Task: estimate the DFT-r2SCAN result for RaBiO(BO3) (Pnma).
Answer: ⟨V_Bader⟩(Ra) 27.4 Å3, ⟨V_Bader⟩(Bi) 22.5 Å3, ⟨V_Bader⟩(B) 1.6 Å3 and ⟨V_Bader⟩(O) 15.9 Å3

Task: estimate the r²SCAN+U result for MnNiMg14O16 (P4/mmm, tetragonal) (at 600 K).
Answer: Λ_median of heat-carrying phonons 67 nm, median vg (heat carriers) 5.8 km s⁻¹ and median relaxation time of heat-carrying phonons 12 ps

Q: What does DFT-r2SCAN give for Nd4O5Se(0001) (P-3m1, trigonal)?
A: The surface energy σ is 1.00 J/m^2.

Q: What does r²SCAN+rVV10 give for C15H11AgCl3N5O3 (P-1, triclinic)?
A: The formation energy from the elements is -0.02 eV per atom.

Task: estimate the r²SCAN+rVV10 result for Al2Se3 (P3m1) (at 300 K).
Answer: third-order force as a percentage of the second-order force for classical thermal displacements 17, 100 × τ_4ph⁻¹/τ_total⁻¹ for heat-carrying modes 6 and percentage of κ_lat carried by phonon coherences 1

Q: What does DFT-r2SCAN give for Pt5Sc4Ca (P4/mmm, tetragonal)?
A: The visible light transmission (VLT) through a 10 nm film is 49 %, the spectral extent of optical hyperbolicity is 0.00 eV and the absorptive part ε2 of the interband dielectric function averaged from 800 to 2500 nm is 29.

Task: estimate the DFT-r2SCAN result for PdPt2Al2 (P4/mbm).
Answer: mean net atomic charge of Pd from Bader analysis -0.31 e, mean net atomic charge of Pt from Bader analysis -1.98 e and mean net atomic charge of Al from Bader analysis 2.13 e

Task: estimate the HLE17 result for Ag3PoF (Pm-3m, cubic).
Answer: calculated energy band gap 0.00 eV

Task: estimate the r²SCAN+U result for PuLi2Cs3Br9 (P-3m1, trigonal).
Answer: calculated direct band gap 0.70 eV and calculated fundamental gap including spin–orbit effects 0.87 eV

Task: estimate the r²SCAN+rVV10 result for F-43m YPtSb(110) on F-43m SiGe(110).
Answer: work per unit area to separate the interface into two free surfaces 1.83 J/m^2, smallest cross-interface atomic separation 2.39 Å and dipole potential step across the interface -1.09 eV

Task: estimate the DFT-HSE06 result for NiPS4 (C2/m, monoclinic).
Answer: size of the largest magnetic moment inside any nickel atomic sphere 1.00 μ_B

Task: estimate the DFT-r2SCAN result for IrInBiO6 (P-31c, trigonal).
Answer: Bi RMS displacement per axis at 298 K 0.092 Å, In RMS displacement per axis at 298 K 0.087 Å, Ir RMS displacement per axis at 298 K 0.068 Å and O RMS displacement per axis at 298 K 0.097 Å

Task: estimate the DFT-r2SCAN result for calcium carbonate-IIIb.
Answer: Ca RMS displacement per axis at 298 K 0.089 Å, C RMS displacement per axis at 298 K 0.086 Å and O RMS displacement per axis at 298 K 0.112 Å

Q: What does DFT-r2SCAN give for Al2Mn5SiB2 (P4/mbm, tetragonal)?
A: The EFG tensor eigenvalue Vzz for B is -0.55 ×10²¹ V/m², the boron electric field gradient (EFG) asymmetry parameter is 0.70, the magnitude of CQ(B) is 0.541 MHz and the highest pure quadrupole resonance frequency of boron is 0.292 MHz.

Q: What does PBEsol+DMFT give for baddeleyite titanium dioxide?
A: The largest persistent d-electron local moment in the paramagnet is 0.000 μ_B and the maximum instantaneous local moment of a d shell is 1.163 μ_B.

Q: What does DFT-r2SCAN give for Pb2CaO2Br2 (C2/m, monoclinic)?
A: The V/N is 24.8 Å³ per atom.

Q: What does DFT-r2SCAN give for RhPdO4 (P21/c, monoclinic)?
A: The shear modulus is 101 GPa, the E-modulus is 263 GPa, the Poisson's ratio ν is 0.30, the ρ is 7.27 g/cc, the K is 214 GPa and the universal anisotropy factor AU is 1.6.

Task: estimate the DFT-r2SCAN result for Zn3P2S8 (P-4n2, tetragonal).
Answer: powder SHG coefficient 13.8 pm/V, maximum second-order NLO coefficient d for co-polarized fundamental and SH waves 18.8 pm/V and Miller coefficient 0.184 pm/V

Task: estimate the r²SCAN+rVV10 result for IrRhTe4 (P2/m, monoclinic).
Answer: Rh 4d PDOS at EF (states/eV/Rh atom) 0.33, Ir 5d PDOS at EF (states/eV/Ir atom) 0.48, Te 5s PDOS at EF (states/eV/Te atom) 0.014 and Te 5p PDOS at EF (states/eV/Te atom) 0.58

Task: estimate the DFT-r2SCAN result for sodium yttrium oxide (R-3m, rhombohedral).
Answer: convex hull distance ΔE_hull 10 meV/atom, cohesive energy Ec 5.76 eV per atom and ρ 4.34 g/cc

Q: What does DFT-r2SCAN give for TiPt5As (P4/mmm)?
A: The ⟨V_Bader⟩(Ti) is 8.8 Å3, the ⟨V_Bader⟩(Pt) is 17.8 Å3 and the ⟨V_Bader⟩(As) is 13.7 Å3.

Q: What does DFT-r2SCAN give for Al5RhRu4 (P4/mmm, tetragonal)?
A: The bulk modulus B0 is 221 GPa.

Task: estimate the DFT-r2SCAN result for PaRb2CsO4 (C2/m, monoclinic).
Answer: shear modulus 22.7 GPa, E-modulus 56.4 GPa, Poisson's ratio ν 0.24, ρ 5.85 g/cc, K 30.1 GPa and universal anisotropy factor AU 2.4

Task: estimate the HISS result for In2Pd3Ni (P-3m1, trigonal).
Answer: V/N 15.8 Å³ per atom

Task: estimate the r²SCAN + SOC result for holes in SrGa2O7B2 (R32, rhombohedral) (remark: The holes are so heavy that they may hop rather than move in bands, which the calculation assumes).
Answer: Seebeck coefficient S at T = 300 K and doping concentration 1e+18 cm⁻³ 815 μV/K, Seebeck coefficient S at T = 300 K and doping concentration 1e+19 cm⁻³ 617 μV/K, Seebeck coefficient S at T = 300 K and doping concentration 1e+20 cm⁻³ 418 μV/K and Seebeck coefficient S at T = 300 K and doping concentration 1e+21 cm⁻³ 218 μV/K

Task: estimate the DFT-r2SCAN result for GaNi3LaB (P6/mmm, hexagonal).
Answer: La 5d PDOS at EF (states/eV/La atom) 0.87, La 4f PDOS at EF (states/eV/La atom) 0.068, Ni 3d PDOS at EF (states/eV/Ni atom) 0.61, Ga 4s PDOS at EF (states/eV/Ga atom) 0.024, Ga 4p PDOS at EF (states/eV/Ga atom) 0.28 and B 2p PDOS at EF (states/eV/B atom) 0.30

Task: estimate the DFT-r2SCAN result for AsO2 (C2/c).
Answer: conduction-band effective mass 1.00 m_e

Q: What does r²SCAN with HSE06 band edges give for Li on Zn's site in ZnAl10O16 (R3m) (remark: further charges may be stable)?
A: The ZPL (e⁻ capture at q = 0) is 4.98 eV, the E_rel (e⁻ capture at q = 0) is 1.31 eV, the mean phonon energy of the q → q − 1 electron-capture transition with q = 0 is 78 meV, the lower bound on the electron–phonon coupling strength (Huang–Rhys S) for electron capture at defect charge 0 is 16.8, the configuration-coordinate crossing-point barrier for electron capture by the 0 charge state is 2.58 eV and the photoluminescence peak energy for radiative recombination of a conduction-band electron with the defect in charge state 0 is 3.67 eV.

Task: estimate the r²SCAN+rVV10 result for amorphous Si44N34H14O8 at 2.745 g/cm³ (remark: a learned potential made the glass).
Answer: E-modulus 181 GPa, mean bond length ⟨d⟩ 1.822 Å, formation energy relative to the pure elements -0.909 eV per atom and calculated pressure 2.4 GPa

Task: estimate the DFT-r2SCAN result for La6SbBi5 (C2/m) (+0.75% uniaxial strain along [100]).
Answer: V/N 36.7 Å³ per atom

Q: What does DFT-HSE06 give for Cd4PbSe5 (I-4, tetragonal)?
A: The V/N is 31.0 Å³ per atom.

Q: What does GW (G₀W₀@r²SCAN) give for Sr2ZnMoO6 (I4/m)?
A: The calculated fundamental gap including spin–orbit effects is 3.97 eV.
Measurements on it find a band gap of 2.7 eV (powder, diffuse reflectance).